Simulation summary

LiRhIn2 [Fm-3m]
functional: PBEsol
lowest optical phonon at the zone centre (negative if imaginary): 141.5 cm⁻¹
mean linear thermal expansion coefficient at 300 K: 15.13 10⁻⁶/K
mean Grüneisen parameter at 300 K: 2.027
heat capacity at constant pressure at 300 K: 96.32 J/(mol K)
entropy at 298.15 K: 141.00 J/(mol K)

Pt1 Rh1 Si1 [F-43m]
functional: PBEsol
lowest optical phonon at the zone centre (negative if imaginary): 213.0 cm⁻¹
mean linear thermal expansion coefficient at 300 K: 6.875 10⁻⁶/K
mean Grüneisen parameter at 300 K: 1.905
heat capacity at constant pressure at 300 K: 68.40 J/(mol K)
entropy at 298.15 K: 84.54 J/(mol K)

Al2 B4 N5 P1 [R3]
functional: PET-OMAD-S (machine-learned potential)
lowest optical phonon at the zone centre (negative if imaginary): 227.6 cm⁻¹
mean linear thermal expansion coefficient at 300 K: 2.764 10⁻⁶/K
mean Grüneisen parameter at 300 K: 0.656
heat capacity at constant pressure at 300 K: 159.8 J/(mol K)
entropy at 298.15 K: 98.66 J/(mol K)

Ag2 Mg1 Y1 [Fm-3m]
functional: PBEsol
lowest optical phonon at the zone centre (negative if imaginary): 74.94 cm⁻¹
mean linear thermal expansion coefficient at 300 K: 16.00 10⁻⁶/K
mean Grüneisen parameter at 300 K: 1.803
heat capacity at constant pressure at 300 K: 100.80 J/(mol K)
entropy at 298.15 K: 170.92 J/(mol K)

Ca1 Na1 P1 [P-62m]
functional: PET-OMAD-S (machine-learned potential)
lowest optical phonon at the zone centre (negative if imaginary): 129.4 cm⁻¹
mean linear thermal expansion coefficient at 300 K: 21.68 10⁻⁶/K
thermal expansion coefficient across the c axis at 300 K: 24.76 10⁻⁶/K
thermal expansion coefficient along the c axis at 300 K: 15.53 10⁻⁶/K
mean Grüneisen parameter at 300 K: 1.611
heat capacity at constant pressure at 300 K: 72.15 J/(mol K)

Cd1 Pd2 Zr1 [Fm-3m]
functional: r²SCAN
lowest optical phonon at the zone centre (negative if imaginary): 98.38 cm⁻¹
mean linear thermal expansion coefficient at 300 K: 12.45 10⁻⁶/K
mean Grüneisen parameter at 300 K: 2.369
heat capacity at constant pressure at 300 K: 101.20 J/(mol K)
entropy at 298.15 K: 167.60 J/(mol K)

CaCu2SiS2Se2 [Fmm2]
functional: PBEsol
remark: doubtful: it relaxed to a cell whose proportions differ from the given one's by over 8%
lowest optical phonon at the zone centre (negative if imaginary): 53.29 cm⁻¹
mean electronic relative permittivity: 7.636
mean linear thermal expansion coefficient at 300 K: 10.75 10⁻⁶/K
mean Grüneisen parameter at 300 K: 1.089
heat capacity at constant pressure at 300 K: 182.96 J/(mol K)
entropy at 298.15 K: 265.44 J/(mol K)

As1 La2 S1 [P4/mmm]
functional: PET-OMAD-S (machine-learned potential)
lowest optical phonon at the zone centre (negative if imaginary): 64.73 cm⁻¹
mean linear thermal expansion coefficient at 300 K: 10.78 10⁻⁶/K
thermal expansion coefficient across the c axis at 300 K: 10.91 10⁻⁶/K
thermal expansion coefficient along the c axis at 300 K: 10.53 10⁻⁶/K
mean Grüneisen parameter at 300 K: 1.578
heat capacity at constant pressure at 300 K: 97.72 J/(mol K)

O3 Sc2 [R-3]
functional: PET-OMAD-S (machine-learned potential)
lowest optical phonon at the zone centre (negative if imaginary): 182.8 cm⁻¹
mean linear thermal expansion coefficient at 300 K: 7.646 10⁻⁶/K
mean Grüneisen parameter at 300 K: 1.195
heat capacity at constant pressure at 300 K: 97.00 J/(mol K)
entropy at 298.15 K: 83.65 J/(mol K)
measured: O3 Sc2 (Ia-3): linear thermal expansion coefficient 6.4 10⁻⁶/K (300 K), standard entropy 77 J/(mol K) (298.15 K, evaluated compilation); O3 Sc2 (Mn2O3 type, Ia-3): heat capacity 94.2 J/(mol K) (298 K)

Ga1 Mg4 Sn1 [P4/mmm]
functional: PBEsol
lowest optical phonon at the zone centre (negative if imaginary): 91.08 cm⁻¹
mean linear thermal expansion coefficient at 300 K: 17.71 10⁻⁶/K
mean Grüneisen parameter at 300 K: 1.408
heat capacity at constant pressure at 300 K: 145.98 J/(mol K)
entropy at 298.15 K: 203.10 J/(mol K)

α-quartz SiO2 [P3221]
functional: PET-OMAD-S (machine-learned potential)
lowest optical phonon at the zone centre (negative if imaginary): 123.2 cm⁻¹
mean linear thermal expansion coefficient at 300 K: 5.536 10⁻⁶/K
thermal expansion coefficient across the c axis at 300 K: 4.587 10⁻⁶/K
thermal expansion coefficient along the c axis at 300 K: 7.434 10⁻⁶/K
mean Grüneisen parameter at 300 K: 0.286
heat capacity at constant pressure at 300 K: 45.69 J/(mol K)
measured: linear thermal expansion coefficient 12.6 10⁻⁶/K (quartz, 293 K, average value), linear thermal expansion coefficient 14.4 10⁻⁶/K (quartz, single crystal, in the basal plane, 273 to 373 K), linear thermal expansion coefficient 7.8 10⁻⁶/K (α quartz, single crystal, along c), Grüneisen parameter 0.653 (quartz, from expansion, bulk sound velocity and Cp at atmospheric pressure), heat capacity 44.39 J/(mol K) (low quartz (α), 298 K)

antifluorite Na2S [Fm-3m]
functional: PBEsol
lowest optical phonon at the zone centre (negative if imaginary): 188.9 cm⁻¹
mean linear thermal expansion coefficient at 300 K: 25.66 10⁻⁶/K
mean Grüneisen parameter at 300 K: 1.343
heat capacity at constant pressure at 300 K: 72.69 J/(mol K)
entropy at 298.15 K: 95.79 J/(mol K)
measured: heat capacity 82.8 J/(mol K) (298 K), standard entropy 98 J/(mol K) (298 K)

Ag1 Al1 O4 Si1 [I-4]
functional: PBEsol
lowest optical phonon at the zone centre (negative if imaginary): 69.18 cm⁻¹
mean electronic relative permittivity: 3.138
mean linear thermal expansion coefficient at 300 K: 6.636 10⁻⁶/K
mean Grüneisen parameter at 300 K: 0.743
heat capacity at constant pressure at 300 K: 120.54 J/(mol K)
entropy at 298.15 K: 138.25 J/(mol K)

Nb1 O6 Pb2 Sc1 [Amm2]
functional: PBEsol
lowest optical phonon at the zone centre (negative if imaginary): 45.73 cm⁻¹
mean electronic relative permittivity: 6.303
mean linear thermal expansion coefficient at 300 K: 1.483 10⁻⁶/K
mean Grüneisen parameter at 300 K: 0.191
heat capacity at constant pressure at 300 K: 205.0 J/(mol K)
entropy at 298.15 K: 263.3 J/(mol K)

Ag2O3 [Fdd2]
functional: PET-OMAD-S (machine-learned potential)
lowest optical phonon at the zone centre (negative if imaginary): 98.93 cm⁻¹
mean linear thermal expansion coefficient at 300 K: 9.692 10⁻⁶/K
mean Grüneisen parameter at 300 K: 0.833
heat capacity at constant pressure at 300 K: 99.50 J/(mol K)
entropy at 298.15 K: 108.65 J/(mol K)

ScCuOTe [P4/nmm]
functional: PBEsol
lowest optical phonon at the zone centre (negative if imaginary): 61.64 cm⁻¹
mean linear thermal expansion coefficient at 300 K: 15.02 10⁻⁶/K
thermal expansion coefficient across the c axis at 300 K: 17.44 10⁻⁶/K
thermal expansion coefficient along the c axis at 300 K: 10.19 10⁻⁶/K
mean Grüneisen parameter at 300 K: 1.802
heat capacity at constant pressure at 300 K: 91.20 J/(mol K)

MgTiIrIn [F-43m]
functional: PET-OMAD-S (machine-learned potential)
lowest optical phonon at the zone centre (negative if imaginary): 138.7 cm⁻¹
mean linear thermal expansion coefficient at 300 K: 11.71 10⁻⁶/K
mean Grüneisen parameter at 300 K: 2.160
heat capacity at constant pressure at 300 K: 94.44 J/(mol K)
entropy at 298.15 K: 131.92 J/(mol K)

Nb1 Pt3 [Pm-3m]
functional: PBEsol
lowest optical phonon at the zone centre (negative if imaginary): 107.3 cm⁻¹
mean linear thermal expansion coefficient at 300 K: 8.669 10⁻⁶/K
mean Grüneisen parameter at 300 K: 2.720
heat capacity at constant pressure at 300 K: 101.76 J/(mol K)
entropy at 298.15 K: 159.32 J/(mol K)

Al1 Ni1 [C2/m]
functional: PBEsol
lowest optical phonon at the zone centre (negative if imaginary): 151.2 cm⁻¹
mean linear thermal expansion coefficient at 300 K: 10.99 10⁻⁶/K
mean Grüneisen parameter at 300 K: 1.738
heat capacity at constant pressure at 300 K: 45.42 J/(mol K)
entropy at 298.15 K: 49.38 J/(mol K)
measured: Al1 Ni1 (Pm-3m): linear thermal expansion coefficient 15.3 10⁻⁶/K (mean up to 1000 C), heat capacity 45.9 J/(mol K) (300 K); Al1 Ni1 (cubic, Pm-3m): standard entropy 54.1 J/(mol K) (298 K)

SrPd2As2 [I4/mmm]
functional: PBEsol
lowest optical phonon at the zone centre (negative if imaginary): 32.27 cm⁻¹
mean linear thermal expansion coefficient at 300 K: 17.52 10⁻⁶/K
mean Grüneisen parameter at 300 K: 2.319
heat capacity at constant pressure at 300 K: 126.35 J/(mol K)
entropy at 298.15 K: 209.10 J/(mol K)
measured: heat capacity 124 J/(mol K) (300 K, relaxation calorimetry)

Ta1 Ti1 W2 [F-43m]
functional: r²SCAN
lowest optical phonon at the zone centre (negative if imaginary): 141.9 cm⁻¹
mean linear thermal expansion coefficient at 300 K: 5.935 10⁻⁶/K
mean Grüneisen parameter at 300 K: 1.675
heat capacity at constant pressure at 300 K: 98.32 J/(mol K)
entropy at 298.15 K: 138.32 J/(mol K)

MgLaCu2 [P63/mmc]
functional: PET-OMAD-S (machine-learned potential)
lowest optical phonon at the zone centre (negative if imaginary): 56.55 cm⁻¹
mean linear thermal expansion coefficient at 300 K: 18.64 10⁻⁶/K
mean Grüneisen parameter at 300 K: 1.775
heat capacity at constant pressure at 300 K: 99.16 J/(mol K)
entropy at 298.15 K: 163.40 J/(mol K)

MgScPtAu [F-43m]
functional: PET-OMAD-S (machine-learned potential)
lowest optical phonon at the zone centre (negative if imaginary): 66.82 cm⁻¹
mean linear thermal expansion coefficient at 300 K: 15.58 10⁻⁶/K
mean Grüneisen parameter at 300 K: 2.371
heat capacity at constant pressure at 300 K: 97.60 J/(mol K)
entropy at 298.15 K: 159.32 J/(mol K)

calcite-type MgCO3, under 10 GPa
functional: r²SCAN
lowest optical phonon at the zone centre (negative if imaginary): 235.4 cm⁻¹
mean linear thermal expansion coefficient at 300 K: 6.790 10⁻⁶/K
mean Grüneisen parameter at 300 K: 1.196
heat capacity at constant pressure at 300 K: 71.55 J/(mol K)
entropy at 298.15 K: 56.00 J/(mol K)
measured: MgCO3 (R-3c) at ambient pressure: heat capacity 75.5 J/(mol K) (298.15 K, evaluated table of thermochemical data), standard entropy 65.7 J/(mol K) (298 K); MgCO3 (calcite, R-3c) at ambient pressure: linear thermal expansion coefficient 11 10⁻⁶/K; MgCO3 (magnesite, R-3c) at ambient pressure: Grüneisen parameter 1.4 (macroscopic thermodynamic value)